Simulation summary

Measurements on unstrained SiS2 (I-42d) find a volume of 21.34 Å³/atom (diffraction). DFT-PBE predicts that tetragonal SiS2 (space group I-42d) (-1.5% biaxial strain in the (001) plane) has a volume per atom of 23 Å3/atom. DFT-HSE06 predicts that NaCuSnSe2 (space group P4/nmm) has a volume per atom of 23 Å3/atom. DFT-r2SCAN predicts that Ba6Sb4O9 (space group P3m1) has a volume per atom of 23 Å3/atom. DFT-r2SCAN predicts that Mg3POBr (space group R3m) has a volume per atom of 18 Å3/atom. DFT-PBEsol predicts that Ru2IrNi (space group P-6m2) has a volume per atom of 13 Å3/atom. r2SCAN+rVV10 predicts that Hg2As2PBr (space group C2/c) has a volume per atom of 24 Å3/atom. DFT-r2SCAN predicts that Au2MnAl (space group P4/mmm) has a volume per atom of 16 Å3/atom. When MnO (Fm-3m) is measured, the volume is 10.96 Å³/atom (diffraction). r2SCAN+U predicts that manganese(II) oxide (space group Cmc2_1) has a volume per atom of 13 Å3/atom. As measured, Li2MnO2 (P-3m1) has a volume of 9.38 Å³/atom (diffraction). r2SCAN+rVV10 gives Li2MnO2 (space group Immm) a volume per atom of 10 Å3/atom. r2SCAN+rVV10 gives Ni3AgGe (space group P-3) a volume per atom of 12 Å3/atom. DFT-r2SCAN predicts that TlTaBr5Cl3 (space group P1) has a volume per atom of 32 Å3/atom. TPSS predicts that Mo3Ni (space group Pm-3m) has a volume per atom of 14 Å3/atom. DFT-PBEsol gives InGaN2 (space group R3m) a volume per atom of 13 Å3/atom. DFT-PBE gives NaCu3TiS4 (space group P-43m) a volume per atom of 20 Å3/atom. When Cs2Sn2O3 (Pnma) is measured, the volume is 26.63 Å³/atom (diffraction). DFT-r2SCAN gives Cs2Sn2O3 (space group Pmmn) a volume per atom of 26 Å3/atom. DFT-PBEsol gives TaWCo6 (space group P-6m2) a volume per atom of 11 Å3/atom.